{"formula": "Hg3Au4", "sg": "R-3m", "xc": "PET-OMAD, quasi-harmonic to first order, at constant pressure (on a structure that the potential relaxed and DFT didn't)", "heat capacity at constant pressure at 300 K by a learned potential [J/(mol K)]": 181.3}
{"formula": "SnAl2ZnAs4", "sg": "I-4", "case": "temperature: 300", "xc": "PET-MAD, anharmonic (SCPH), at 300 K, on a structure that the potential relaxed and DFT didn't", "SCPH atomic volume at 300 K using a machine learning interatomic potential [Å³ per atom]": 24.22, "vibrational entropy at 300 K by SCPH in a learned potential [J/(mol K)]": 249.6}
{"formula": "xenotime yttrium phosphate (YPO4)", "xc": "DFT (PBEsol)", "minimum optical phonon frequency ω_min at the Γ point (imaginary modes negative) [1/cm]": 112.1, "αV/3 (300 K) [10⁻⁶/K]": 4.630, "linear thermal expansion coefficient perpendicular to the c axis at 300 K [10⁻⁶/K]": 4.338, "CTE ∥ c at 300 K [10⁻⁶/K]": 5.215, "macroscopic Grüneisen parameter at 300 K": 0.847, "Cp at 300 K [J/(mol K)]": 100.62, "measured": "linear thermal expansion coefficient = 5.4 10⁻⁶/K (xenotime, high-temperature XRD), linear thermal expansion coefficient = 6.2 10⁻⁶/K (zircon, 293 to 1273 K, dilatometer), linear thermal expansion coefficient = 6 10⁻⁶/K (zircon, along c, 293 to 1293 K, high-temperature XRD), heat capacity = 99.24 J/(mol K) (298.15 K, experimental value quoted from Gavrichev et al. 2010)"}
{"formula": "IrCaSi3", "sg": "I4mm", "case": "element: Ir", "xc": "PBEsol, harmonic, at constant volume", "harmonic Cv(298 K) from PBEsol [J/(mol K)]": 111.5}
{"formula": "Ca2BaAs2", "sg": "P-3m1", "xc": "PBEsol, harmonic", "PBEsol first phonon gap edge ratio (upper/lower, 1 if gapless)": 1, "phonon zero-point energy (ZPE) with the PBEsol functional [meV/atom]": 24.5, "harmonic lattice entropy at 298 K from PBEsol phonons [J/(mol K)]": 197.0, "harmonic Cv(298 K) from PBEsol [J/(mol K)]": 120.0}
{"formula": "epsilon-hafnium dihydride (HfH2)", "sg": "I4/mmm", "xc": "DFT (PBEsol)", "minimum optical phonon frequency ω_min at the Γ point (imaginary modes negative) [1/cm]": 1087, "αV/3 (300 K) [10⁻⁶/K]": 5.653, "macroscopic Grüneisen parameter at 300 K": 1.370, "Cp at 300 K [J/(mol K)]": 29.556, "standard entropy at 298.15 K [J/(mol K)]": 40.83}
{"formula": "ilmenite magnesium titanate (MgTiO3)", "xc": "DFT (PBEsol)", "minimum optical phonon frequency ω_min at the Γ point (imaginary modes negative) [1/cm]": 223.6, "αV/3 (300 K) [10⁻⁶/K]": 8.052, "macroscopic Grüneisen parameter at 300 K": 1.389, "Cp at 300 K [J/(mol K)]": 92.90, "standard entropy at 298.15 K [J/(mol K)]": 75.10, "measured": "linear thermal expansion coefficient = 9.2 10⁻⁶/K (313 to 673 K, commercial dielectric ceramic grade), heat capacity = 91.19 J/(mol K) (298 K), standard entropy = 74.52 J/(mol K) (298 K)"}
{"formula": "rock-salt RbH", "sg": "Fm-3m", "xc": "DFT (PBEsol)", "remark": "doubtful", "αV/3 (300 K) [10⁻⁶/K]": 37.39, "macroscopic Grüneisen parameter at 300 K": 1.126, "Cp at 300 K [J/(mol K)]": 40.60, "standard entropy at 298.15 K [J/(mol K)]": 62.96}
{"formula": "AlYGe", "sg": "Cmcm", "case": "element: Ge", "xc": "PBEsol, harmonic", "PBEsol first phonon gap edge ratio (upper/lower, 1 if gapless)": 1, "phonon zero-point energy (ZPE) with the PBEsol functional [meV/atom]": 33.2, "harmonic lattice entropy at 298 K from PBEsol phonons [J/(mol K)]": 93.3, "PBEsol germanium phonon band center [1/cm]": 158, "PBEsol ⟨F⟩ of Ge [N/m]": 116, "Ge RMS thermal displacement per Cartesian direction at 0 K from PBEsol [Å]": 0.0404}
{"formula": "orthorhombic perovskite RhSrO3", "case": "double counting: following, kelvin: 600", "xc": "PBEsol+DMFT at 600 K", "share of the density of states projected onto magnetic ions at the poorer gap edge in dynamical mean-field theory (0 if there is no gap or a wide band sets it) [%]": 0.0, "electronic heat capacity coefficient by DMFT [mJ/(mol K²)]": 24.5}
{"formula": "Zn3HgRh2U3", "sg": "P-62m", "xc": "PET-OMat, quasi-harmonic to first order, at constant pressure, on a structure that the potential relaxed and DFT didn't", "heat capacity at constant pressure at 300 K by a learned potential [J/(mol K)]": 226.8}
{"formula": "BaInS2Cl", "sg": "Pmc21", "xc": "PBEsol, harmonic", "PBEsol first phonon gap edge ratio (upper/lower, 1 if gapless)": 1.03, "phonon zero-point energy (ZPE) with the PBEsol functional [meV/atom]": 29.4, "harmonic lattice entropy at 298 K from PBEsol phonons [J/(mol K)]": 185.5}